According to r2SCAN meta-GGA, CaYCuAg (F4̄3m, #216) has an electron-phonon interaction constant lambda of 0.489 and an electron mean free path at 300 K of 6.012 nm.
Experiment gives ScPd2Sn (Fm-3m) an electron–phonon coupling constant of 0.52 (polycrystal, by McMillan's formula, inverted McMillan formula from Tc and the Debye temperature). At the r2SCAN meta-GGA level, full-Heusler ScPd₂Sn shows an electron-phonon interaction constant lambda of 0.786 and an electron mean free path at 300 K of 3.675 nm.
According to r2SCAN meta-GGA, HfMoTi₂N₄ (Pmm2, #25) has an electron-phonon interaction constant lambda of 0.606 and an electron mean free path at 300 K of 3.075 nm.